First-principles data

TiTaCN (space group P3m1)
functional: DFT-r2SCAN
lowest zone-center optical phonon frequency (negative if imaginary): 203.0 1/cm
phonon-limited in-plane resistivity ρ$_{ab}$ at room temperature: 34.92 micro-ohm cm
c-axis electron-phonon resistivity at room temperature: 18.27 micro-ohm cm
electron-phonon coupling strength λ: 0.389
electron MFP at room temperature: 8.016 nm

Sr$_{2}$OsH$_{6}$ (space group Fm$\bar{3}$m)
functional: r²SCAN+D3
cell volume per atom: 12.1 Å3/atom

TiP-type ZrAs (space group P63/mmc)
functional: r²SCAN+rVV10, from the optical spectrum
ħω_p (Drude): 2.99 eV

BaSnO2S (space group P4/mmm)
functional: PBE+D3(BJ)
E$_{form}$: -1.73 eV atom⁻¹

MnFe$_{4}$CoSi$_{2}$ (space group R3m)
functional: DFT-r2SCAN
E$_{form}$: -0.24 eV atom⁻¹

SrCdPb6 (space group Fm-3m)
functional: DFT-PBE
cell volume per atom: 31.4 Å3/atom

AgIr (space group P4/mmm)
functional: TPSS
remark: doubtful
cell volume per atom: 15.6 Å3/atom

CsPbSb (space group Imm2)
functional: r²SCAN+rVV10
crystal density: 6.27 g cm⁻³
energy above the lowest-energy combination of other phases: 16 meV per atom
cohesive energy of the solid: 2.67 eV atom⁻¹

Mn3CAs (space group I4/mcm)
functional: DFT-r2SCAN
cell volume per atom: 12.3 Å3/atom

Li$_{2}$MgIn$_{3}$ (space group Pmma), wavelength: 200, thickness: 10
functional: DFT-r2SCAN
C* (CIE L*C*h): 6
solar absorptance of a flat surface: 19 %
visible light transmission (VLT) at 10 nm film thickness: 24 %
hyperbolic bandwidth: 0.00 eV
reflectivity difference ΔR between polarisations at λ = 200 nm: 9 points

PdAsS (space group P2$_{1}$3), wavelength: 633, thickness: 10
functional: DFT-PBEsol
C* (CIE L*C*h): 8
solar absorptance of a flat surface: 49 %
light transmittance τ$_{v}$ for a 10-nm-thick layer: 34 %
hyperbolic bandwidth: 0.00 eV

Li$_{2}$Ca$_{5}$B$_{2}$N$_{6}$ (space group P2/m)
functional: derived from the RPA on formation and cohesion (on PBEsol's orbitals)
ΔE$_{f}$ per N atom (RPA): -2.49 eV

SrTh2O2N2 (space group R-3m)
functional: r²SCAN+rVV10
theoretical energy band gap: 2.08 eV

tetragonal LiBO$_{2}$, under biaxial strain of +0.75% in the (001) plane
functional: HSE06@PBE
theoretical minimum direct energy gap: 9.294 eV
experiment: unstrained LiBO2 (P21/c): optical gap 7.56 eV (vacuum-UV transmission cutoff)

Li$_{2}$CaGeO$_{4}$ (space group I$\bar{4}$2m)
functional: DFT-HSE06
theoretical direct gap E$_{g}$^dir: 6.22 eV

Ca2GeSn3O6 (space group Cm)
functional: DFT-PBEsol
m$_{h}$* (harmonic average over directions): 2.321 m_e
ω$_{max}$(Γ) of the simulation cell: 557.2 1/cm

YThB2N2 (space group C2/m)
functional: DFT-r2SCAN
cell volume per atom: 12.7 Å3/atom

CsFeO$_{2}$ (space group I$\bar{4}$2d), start: r²SCAN
functional: DFT (r²SCAN)
band gap of the r2SCAN starting point for G0W0: 2.83 eV

CuSbS$_{2}$ (space group Cmc2$_{1}$)
functional: r²SCAN, of the electrons alone, at long wavelengths
index of refraction (n): 3.330
linear birefringence: 0.198

ZrCl$_{4}$ (space group C2/m)
functional: r²SCAN, of the electrons alone
linear birefringence: 0.259
index of refraction (n): 1.887

rutile SnO$_{2}$, -1% strain applied along the [001] axis
functional: PET-MAD-S 1.6 (machine-learned potential)
cell volume per atom: 12.0 Å3/atom
experiment: unstrained SnO2 (P42/mnm): volume 11.91 Å³/atom (diffraction)

Fe$_{2}$MnGa (space group P4/mmm), double counting: fixed, kelvin: 600
functional: PBEsol+DMFT at 600 K with a fixed double counting, paramagnetic
band gap of the paramagnetic state from DMFT: 0.0 eV
max. long-lived local moment m$_{z}$ (DMFT, PM phase): 2.7 μ_B
maximum instantaneous local moment along a single axis (DMFT): 3.10 μ_B

Zr$_{4}$BSe$_{3}$ (space group R3m)
functional: DFT-r2SCAN
theoretical energy band gap: 0.00 eV

Li2Ni2CoO5 (space group C2/m)
functional: PBEsol, harmonic
PBEsol frequency of the lowest zone-center optical mode (imaginary given as negative): 174 1/cm
highest zone-centre vibrational frequency in PBEsol neglecting LO–TO splitting: 549 1/cm
minimum phonon wavenumber over wave vectors that double the unit cell (DFT-PBEsol, negative when imaginary): 84 1/cm
most negative phonon frequency (PBEsol, 0 if no imaginary modes): 0 1/cm
upper edge of the PBEsol phonon spectrum: 569 1/cm
average phonon wavenumber in GGA-PBEsol: 346 1/cm

NiCoSe$_{2}$ (space group P$\bar{3}$m1), j: 1.1, double counting: fixed, kelvin: 600
functional: PBEsol+DMFT at 600 K with J = 1.1 eV and a fixed double counting
proportion of states on the magnetic ions at the poorer edge of the DMFT band gap, defined as 0 if the gap is absent or set by a broad band: 0.0 %

1T-Lu$_{2}$CCl$_{2}$
functional: r²SCAN+rVV10
energy barrier for interlayer sliding: 1.11 meV/Å^2

Tl$_{5}$Te$_{2}$I (space group I4/mcm)
functional: r²SCAN+rVV10
crystal density: 8.49 g cm⁻³
energy above the lowest-energy combination of other phases: -34 meV per atom
cohesive energy of the solid: 2.73 eV atom⁻¹

YFe$_{4}$P$_{2}$ (space group P4$_{2}$/mnm), double counting: fixed, kelvin: 600
functional: PBEsol+DMFT at 600 K with a fixed double counting
proportion of states on the magnetic ions at the poorer edge of the DMFT band gap, defined as 0 if the gap is absent or set by a broad band: 0.0 %

Li$_{2}$Fe$_{2}$MoO$_{5}$ (space group P$\bar{1}$)
functional: r²SCAN+U
max. atomic moment: 3.91 μ_B
saturation magnetization: 1.08 T
ferromagnetic stabilization energy relative to the lowest competing magnetic order: -82 meV per magnetic atom

B1 LaP
functional: DFT-HSE06
E$_{form}$: -1.79 eV atom⁻¹
experiment: formation enthalpy -72.2 kcal/mol (NaCl type)

CdS (space group P6$_{3}$mc)
functional: DFT-PBEsol
Hill-averaged shear modulus G$_{H}$: 17.61 GPa
E$_{VRH}$: 48.26 GPa
C$_{11}$: 87.11 GPa
C$_{12}$: 53.18 GPa
C$_{13}$: 44.87 GPa
experiment: CdS (hexagonal, P63mc): shear modulus 15 GPa (polycrystal, 293 K), Young's modulus 42 GPa (polycrystal, 293 K)

Na2VBr2Cl2 (space group Cmmm)
functional: r²SCAN+U+rVV10
total magnetic moment per atom: 0.00 μB per atom